Formula; Symmetry; System; Theory; Remark; Result; experiment
Cu3Pt2Y; Imm2, no. 44; -; r²SCAN; -; "Vzz(Y) 2.33 ×10²¹ V/m²; asymmetry parameter of the electric field gradient at Y 0.91"; -
Cl6LiNpTl; P-31c, no. 163; -; r2SCAN+rVV10; -; electron effective mass 26.00 m₀; -
CuO6P2; C2/c, no. 15; -; r²SCAN; -; "electron effective mass for density of states calculations 23 m₀; conduction-band effective DOS at 300 K 2.8e+21 cm^-3; energy separation to the next conduction band of the same spin 0.08 eV; hole eff. mass 40 m₀; hole density-of-states effective mass 16 m₀; effective density of states for holes at T = 300 K 1.7e+21 cm^-3"; -
K4Se8UY3; R-3m, no. 166; -; r2SCAN+rVV10; -; in-plane (ab) hole effective mass 1.1 m₀; -
Au4Ni; I4/m, no. 87; -; HISS; -; calculated band gap Eg 0.00 eV; -
Hf4N8Sc3; C2/m, no. 12; v_N^× defect; r²SCAN; -; M_tot(with vacancy) − M_tot(pristine) 1 Bohr magnetons; -
Sc2Co3Ir; R-3m; (01-12) surface, ending in Sc over CoIr; r²SCAN; -; work function 3.33 eV; -
Ba5Ga5Sn; P-6m2, no. 187; +3.6% biaxial strain in the (0001) plane; GGA-PBEsol; doubtful; ΔE vs. the undeformed cell 13.32 meV/atom; -
AlBNi3Y; P6/mmm, no. 191; -; r²SCAN; -; "L* value 72; CIELAB a* 2; CIELAB b* 8; CIE 1976 a,b chroma 8"; -
AgO8S2Sb; R-3, no. 148; -; r²SCAN; -; single-crystal elastic constant C15 -0.8 GPa; -
MoN; P6_3/mmc, no. 194; -0.5% biaxial strain in the (11-20) plane; HSE; -; "mean density of states in a window of roughly ±0.2 eV centred on EF 0.274 states/eV per atom; ΔE vs. the undeformed cell 1.306 meV/atom; mean in-plane stress (negative in compression) -4.315 GPa"; -
IrRh5Zr6; Immm, no. 71; -; r²SCAN; -; "volume-specific absorption cross-section σ_abs/V of a small sphere in H₂O (400–700 nm) 18 μm²/μm³; volume-specific absorption cross-section σ_abs/V of a small sphere in H₂O (700–1350 nm) 5.7 μm²/μm³"; -
BaTe6; P2_1/m, no. 11; -; r2SCAN+rVV10; -; "Vzz(Ba) 6.72 ×10²¹ V/m²; asymmetry parameter of the electric field gradient at Ba 0.82; magnitude of CQ(Ba) 38.3 MHz; max. NQR freq. (Ba) 21.2 MHz"; -
Cl8CuPdSr2; Fmmm, no. 69; -; GGA-PBEsol; not the ground state; incompressibility 39 GPa; -
HfNTa2; P4/nmm, no. 129; -; r²SCAN; -; "crystallographic density Dx 15.27 g/cm3; E_compound − E_competing phases 57 meV/atom; cohesive energy (E_coh) 7.67 eV/atom; DOS at the Fermi level 0.57 per eV per atom"; -
GaNOZn; Pca2_1, no. 29; +3% uniaxial strain along [100], other dimensions held; r²SCAN; -; electron effective mass 0.17 m₀; -
Ir2PdRh3; P4/mmm, no. 123; -; r²SCAN; -; cell volume per atom 14.1 Å³/atom; -
Ge4N6Sr11; P4/nbm, no. 125; -; r2SCAN shifted to the HSE06 gap; -; "calculated onset–gap separation (E_onset − E_gap) 0.32 eV; E_onset (direct absorption, α = 10/μm) 0.98 eV; α_dir(589 nm) 27 per μm; η_max of an ideal 0.5 μm thick solar cell (direct transitions only) 9.4 %"; -
α-Bi2Mg3; -; -; BEEF-vdW; -; incompressibility 34 GPa; bulk modulus 37 GPa (trigonal CaAl2Si2-type, 300 K, equation of state fit to powder XRD)
HfMoNiTi; P4mm, no. 99; -; r²SCAN; -; "single-crystal elastic constant C11 251 GPa; single-crystal elastic constant C12 145 GPa; single-crystal elastic constant C13 104 GPa; single-crystal elastic constant C33 271 GPa; single-crystal elastic constant C44 43.0 GPa; single-crystal elastic constant C66 49.6 GPa"; -
WRh2Pt4; C2/m; -; r²SCAN; -; "ε′(633 nm) -10; absorptive part ε2 of the complex permittivity for 633 nm light 43"; -
Al3NiRu2; P-3m1, no. 164; +4.5% biaxial strain in the (0001) plane; DFT-LDA; without LO-TO splitting; highest-frequency Γ mode without LO–TO splitting 391 cm⁻¹; -
cubic CaF2(110) deposited on cubic Ho2O3(110); -; -; r2SCAN+rVV10 with HSE06 band edges; 4f levels left out; "band offset VBM(CaF2) − VBM(Ho2O3) -2.94 eV; band offset CBM(CaF2) − CBM(Ho2O3) 1.01 eV"; -
Al2BCu4InS8; C2, no. 5; +0.5% biaxial strain in the (001) plane; DD-r2SCANH; -; calculated direct gap Eg,dir 2.723 eV; -
C5H5F5O2Zn; P-1, no. 2; -; r2SCAN+rVV10; -; "Zn 3d PDOS per atom integrated over occupied states 9.9; occupied Zn 3d band centre relative to the VBM -5.26 eV; H 1s PDOS per atom integrated over occupied states 0.7; occupied H 1s band centre relative to the VBM -4.45 eV; C 2p PDOS per atom integrated over occupied states 2.3; occupied C 2p band centre relative to the VBM -5.33 eV"; -
Fe2Ni3Pt; P4/mmm, no. 123; -; r²SCAN; -; "mean density of states in a window of roughly ±0.2 eV centred on EF 0.971 states/eV per atom; spin polarization P close to the Fermi level -64.41 %; G_VRH 71.76 GPa; Young's modulus E in the Hill approximation 192.8 GPa; C11 312.7 GPa; C12 120.5 GPa"; -
Ge2LaPt; Cmcm, no. 63; -; r²SCAN; -; "temperature coefficient of resistivity at 300 K 0.35 % per K; volume resistivity at 77 K 5.8 μΩ cm; lowest 8 nm nanowire resistivity among the three axes at 300 K 36 μΩ cm; electronic mean free path λ at T = 300 K weighted by contribution to the current 6.4 nm; τ_Drude (300 K) 8.7 fs; Wiedemann–Franz electronic thermal conductivity at 300 K 25 W/mK"; -
AlAu4Mg2Y; R-3m, no. 166; -; r²SCAN; -; "ε′(633 nm) -13; absorptive part ε2 of the complex permittivity for 633 nm light 19"; -
Ra3Sr3S2O4; P-1; -; GGA-PBEsol; -; electron effective mass 0.54 m₀; -
LaPdSb; F-43m; -; r2SCAN+rVV10; -; "average volume of lanthanum atoms by Bader partitioning 22.3 Å³; average volume of palladium atoms by Bader partitioning 22.5 Å³; average volume of antimony atoms by Bader partitioning 33.7 Å³"; -
HfO2; -; As migration by the interstitial mechanism, monoclinic, charge +3; HSE; this method missed its lab check; migration energy barrier in the [1 0 1] direction 3.39 eV; -
Al4As4CdSe; R3m, no. 160; -; r2SCAN shifted to the HSE06 gap; -; "calculated onset–gap separation (E_onset − E_gap) 0.24 eV; E_onset (direct absorption, α = 10/μm) 3.36 eV; α_dir(589 nm) 0.00 per μm; η_max of an ideal 0.5 μm thick solar cell (direct transitions only) 11.9 %"; -